Simulation summary

With r2SCAN+D3(BJ), we obtain for C4H3BrN2 (P21/c) a V/N of 12 Å³ per atom. Experimentally, it has a volume of 12.61 Å³/atom (193 K, diffraction).

With DFT-r2SCAN, we obtain for SmMoO4F (P2_1/c, No. 14) a V/N of 15 Å³ per atom.

With DFT-PBEsol, we obtain for MnFe2Pt9 (P4/mmm, No. 123) (remark: not the ground state) a V/N of 14 Å³ per atom.

Calculations on Sr5P4 (Cmce, No. 64) with r2SCAN+rVV10 yield a V/N of 28 Å³ per atom.

Calculations on MgZnO2 (Pmc2_1, No. 26) with DFT-r2SCAN yield a V/N of 12 Å³ per atom.

Calculations on YbCuGa3 (C2/m, No. 12) with DFT-r2SCAN yield a V/N of 18 Å³ per atom. Measurements on it find a volume of 18.91 Å³/atom (296 K, diffraction).

With DFT-HSE06, we obtain for GeTc2O6 (P-31m) a V/N of 10 Å³ per atom.

Calculations on K2CdF6 (Fm-3m, No. 225) with DFT-PBEsol yield a V/N of 16 Å³ per atom.

Calculations on CuFeIrS4 (Imma, No. 74) with DFT-r2SCAN yield a V/N of 16 Å³ per atom.

Calculations on Sr3CaAu6Ag2 (F222, No. 22) (under 1 GPa pressure) with DFT-PBEsol yield a V/N of 24 Å³ per atom.

With DFT (LDA), we obtain for Ga4SnSb2Te (I-42m, No. 121) (under 2 GPa pressure) a V/N of 27 Å³ per atom.

Calculations on Zn4SSe2Te (I-42m) (-3% uniaxial strain along [001]) with PET-OMAD-S (machine-learned potential) yield a V/N of 23 Å³ per atom.

Calculations on NiInHfS3 (P-1, No. 2) with DFT-r2SCAN yield a V/N of 21 Å³ per atom.

With PET-MAD-S 1.6 (machine-learned potential), we obtain for SbGa3S4Te2 (Cm) a V/N of 28 Å³ per atom.

Calculations on V2MnIr3 (Cmmm) with DFT-r2SCAN yield a V/N of 14 Å³ per atom.

Calculations on La5CoIn2 (Pbam, No. 55) with DFT-r2SCAN yield a V/N of 32 Å³ per atom.

With r2SCAN+rVV10, we obtain for Tl3GdP2S8 (P2_1, No. 4) a V/N of 25 Å³ per atom.

Calculations on CrU2Se6 (P2_1/c, No. 14) with DFT-r2SCAN yield a V/N of 24 Å³ per atom.

With PET-OMAD-S (machine-learned potential), we obtain for HfN (P63/mmc) (-0.75% uniaxial strain along [0001]) a V/N of 11 Å³ per atom. When unstrained HfN (Fm-3m) is measured, the volume is 11.53 Å³/atom (diffraction).

Calculations on Cd2Zn3S3Se2 (R3m, No. 160) with Hartree-Fock yield a V/N of 25 Å³ per atom.

Calculations on Zr3PdSb7 (Pnma, No. 62) with DFT-r2SCAN yield a V/N of 23 Å³ per atom.

With DFT-r2SCAN, we obtain for Y2GaSn2 (C2/m, No. 12) a V/N of 26 Å³ per atom.

Calculations on LaPdAgZn (R3m, No. 160) with DFT-r2SCAN yield a V/N of 22 Å³ per atom.

Calculations on BiHg4Se2Cl5 (P21/c) with r2SCAN+rVV10 yield a V/N of 29 Å³ per atom.